Computed values

1. rhombohedral Ba11 Gd4 O17 in R-3m, transition: Néel: r2SCAN fit to orders Curie-Weiss temperature from energy mapping -21 K
2. NiO in P63/mmc, transition: Néel: r2SCAN+U fit to orders Curie-Weiss temperature from energy mapping -351 K, width of the magnon spectrum from mapping the energies of magnetic orders onto a spin model 114 meV, magnon speed from a fit to the energies of magnetic configurations 36.6 km/s; vs measured: NiO (Fm-3m): Curie-Weiss temperature -1310 K, highest magnon energy 117 meV (roughly, at 78 K, by inelastic neutron scattering, on a crystal with four domains)
3. kotoite-type Mn3(BO3)2, transition: Néel: r2SCAN+U fit to orders Curie-Weiss temperature from energy mapping -106 K; vs measured: Curie-Weiss temperature -185 K (kotoite, polycrystal, magnetic susceptibility)
4. AlV2S4 in I41md, transition: Néel: r2SCAN fit to orders Curie-Weiss temperature from energy mapping 98 K, width of the magnon spectrum from mapping the energies of magnetic orders onto a spin model 166 meV, magnon speed from a fit to the energies of magnetic configurations 16.3 km/s
5. monoclinic Co1 Cr1 F6 in P21/c, transition: Néel: r2SCAN+U fit to orders Curie-Weiss temperature from energy mapping -364 K, width of the magnon spectrum from mapping the energies of magnetic orders onto a spin model 62 meV, magnon speed from a fit to the energies of magnetic configurations 11.7 km/s